Simulation summary

tetragonal Pt6VTa (P4/mmm) | r2SCAN + spin-orbit coupling | spin-only magnetisation: 0.20 T
tetragonal ZnFe2Mn (P4/mmm) | r2SCAN + spin-orbit coupling | spin-only magnetisation: 2.00 T
tetragonal Ga2IrRuCa (P4/nmm) | r2SCAN + spin-orbit coupling | spin-only magnetisation: 0.12 T
orthorhombic Co5Hf6 (Immm) | r2SCAN + spin-orbit coupling | spin-only magnetisation: 0.21 T
FePt4Cu3 (P4/mmm) | r2SCAN + spin-orbit coupling | spin-only magnetisation: 0.45 T
rhombohedral Co8MnMg3 (R3m) | r2SCAN + spin-orbit coupling | spin-only magnetisation: 1.29 T
CoPdIn2 (P4/mmm) | r2SCAN + spin-orbit coupling | spin-only magnetisation: 0.23 T
rhombohedral ordered Hf0.75Zr0.25Co (R-3m) | r2SCAN + spin-orbit coupling | spin-only magnetisation: 0.35 T
ScCo4Cu (F-43m) | r2SCAN + spin-orbit coupling | spin-only magnetisation: 0.95 T
tetragonal PtCo4 (I4/m) | r2SCAN + spin-orbit coupling | spin-only magnetisation: 1.58 T
rhombohedral VKRb2I6 (R-3) | r2SCAN + spin-orbit coupling | spin-only magnetisation: 0.06 T
monoclinic ordered VSe1.5S0.5 (Pm) | r2SCAN + spin-orbit coupling | spin-only magnetisation: 0.22 T
cubic FeTa (Pm-3m) | r2SCAN + spin-orbit coupling | spin-only magnetisation: 0.40 T
rhombohedral BaVS2O8 (R-3) | r2SCAN + spin-orbit coupling | spin-only magnetisation: 0.22 T
Co3IrGa4 (I4/mmm) | r2SCAN + spin-orbit coupling | spin-only magnetisation: 0.06 T
rhombohedral Co2FeZr (R-3m) | r2SCAN + spin-orbit coupling | spin-only magnetisation: 0.97 T
triclinic MnVP2O10H2 (P-1) | r2SCAN + spin-orbit coupling | spin-only magnetisation: 0.28 T
orthorhombic IrNiCrW (Pmmm) | r2SCAN + spin-orbit coupling | spin-only magnetisation: 0.22 T
orthorhombic chromium thiobromide (Pmmn) | r2SCAN + spin-orbit coupling | spin-only magnetisation: 0.52 T [expt.: saturation moment per atom = 0.9167 μB (orthorhombic layered van der Waals, single crystal, in a saturating field, magnetization)]
CoRh6Pt5 (Immm) | r2SCAN + spin-orbit coupling | spin-only magnetisation: 0.42 T
cubic CuNi3N (Pm-3m) | r2SCAN + spin-orbit coupling | spin-only magnetisation: 0.26 T
orthorhombic AlPt6Fe5 (Cmmm) | r2SCAN + spin-orbit coupling | spin-only magnetisation: 1.23 T
Zr2Co3Al (P63/mmc) | r2SCAN + spin-orbit coupling | spin-only magnetisation: 0.15 T
rhombohedral Mn4BiSe8 (R-3m) | r2SCAN + spin-orbit coupling | spin-only magnetisation: 0.56 T